Simulation summary

Q: What does HSE06 give for Ga3BP4 (space group R3m, No. 160) (+2% uniaxial strain along [0001])?
A: The theoretical band gap is 1.64 eV.

Experimentally, Rh5Ge3 (Pbam) has a band gap of 0 eV (a metal, no gap).
Task: estimate the r²SCAN+SOC result for Rh5Ge3 (space group Cmmm, No. 65).
Answer: theoretical band gap 0.00 eV

Q: What does HSE06 give for Ag3Ge5As2P4 (space group I-42m, No. 121)?
A: The theoretical band gap is 0.91 eV.

Q: What does HSE06 give for C22H23ClN2O3 (space group P1, No. 1)?
A: The theoretical band gap is 4.11 eV.

Q: What does HSE06 give for LiYI4 (space group P2/m, No. 10)?
A: The theoretical band gap is 3.01 eV.

Q: What does HSE06 give for Cu6Fe2SnS8 (space group P-4m2, No. 115) (+3% biaxial strain in the (001) plane) (remark: not the ground state)?
A: The theoretical band gap is 0.00 eV.

Q: What does HSE06 give for CsRbBr2 (space group R-3m, No. 166) (at 3 GPa)?
A: The theoretical band gap is 5.87 eV.

Task: estimate the r²SCAN+rVV10 result for Ba6Bi2AsP (space group P2_1/c, No. 14).
Answer: theoretical band gap 0.95 eV

Task: estimate the HSE06+D3 result for YVS4 (space group P-1, No. 2) (at 1 GPa).
Answer: theoretical band gap 2.28 eV

Task: estimate the HSE06 result for NiPd2S2 (space group Ibam, No. 72).
Answer: theoretical band gap 0.00 eV

Task: estimate the PBEsol result for BaCa2O3 (space group Immm, No. 71).
Answer: theoretical band gap 2.66 eV

Q: What does HSEsol give for the LuAgTe2 (101) surface (space group P-42_1m, No. 113) (7.7 Å film)?
A: The theoretical band gap is 2.10 eV.

Q: What does HSE06 give for C12H8ClN3OS (space group P-1, No. 2)?
A: The theoretical band gap is 3.67 eV.

Experimentally, CuIn5Se4S4 (phase not stated) has a band gap of 1.3 eV (film, spray-pyrolysed).
Task: estimate the HSE06 result for CuIn5Se4S4 (space group P-42m, No. 111).
Answer: theoretical band gap 1.36 eV

Q: What does HSE06 give for MgHfO3 (space group C2/m, No. 12)?
A: The theoretical band gap is 4.65 eV.

Task: estimate the r²SCAN result for C4H8N2OS (space group P21/c) (at 4 GPa).
Answer: theoretical band gap 2.99 eV

Task: estimate the HSE06 result for the (010) surface of Li2Ba2ZrS5 (space group C2/m) (4.0 Å film).
Answer: theoretical band gap 3.52 eV

When unstrained NbC (Fm-3m) is measured, the band gap is 0 eV (a metal, no gap).
Q: What does PBEsol give for B1 NbC (+2.25% uniaxial strain along [111], other dimensions held)?
A: The theoretical band gap is 0.00 eV.

Q: What does HSE06 give for SrTcO3 (space group C2/m, No. 12)?
A: The theoretical band gap is 1.58 eV.

Q: What does HSE06 give for ThMoTe2O9 (space group C2/c, No. 15)?
A: The theoretical band gap is 4.39 eV.

Q: What does PBE0 give for Cs2Hg3I8 (space group Cm) (on the r2SCAN+rVV10 structure) (remark: it relaxed far from the starting structure)?
A: The theoretical band gap is 3.28 eV.

Q: What does HSE06 give for Ga2Sn4BiAs (space group C2, No. 5)?
A: The theoretical band gap is 0.00 eV.

Task: estimate the r²SCAN+rVV10 result for Mg5Ni6Al (space group Immm, No. 71) (on the lattice of Mg5Pt6Al).
Answer: theoretical band gap 0.00 eV

Experiment gives Cu2SiS3 (Cc) a band gap of 2.56 eV (powder).
Q: What does HSE06 give for Cu2SiS3 (space group Cmc2_1, No. 36)?
A: The theoretical band gap is 2.50 eV.

Task: estimate the r²SCAN result for Sn3Si2Ge2C3 (space group Cm, No. 8).
Answer: theoretical band gap 0.00 eV

Task: estimate the HSE06 result for TaCOF7 (space group Cm, No. 8).
Answer: theoretical band gap 8.21 eV

Task: estimate the MS0 result for CuNi3 (space group Fmmm, No. 69).
Answer: theoretical band gap 0.00 eV

Measurements on Cr2O3 (R-3c) find a band gap of 3.3 eV (mostly optical).
Task: estimate the PBEsol result for Cr2O3 (space group R-3c).
Answer: theoretical band gap 1.39 eV

Q: What does HISS give for a (11-20) thin film of MnCuGa (about 8 Å thick, with Ag for the outermost Cu)?
A: The theoretical band gap is 0.00 eV.

Task: estimate the r²SCAN+U result for MgFeCrO4 (space group Imma, No. 74).
Answer: theoretical band gap 1.64 eV

Q: What does HSE06 give for FePt12In3 (space group P4/mmm, No. 123)?
A: The theoretical band gap is 0.00 eV.

Task: estimate the r²SCAN result for LaTa4O12 (space group Im-3m, No. 229).
Answer: theoretical band gap 0.00 eV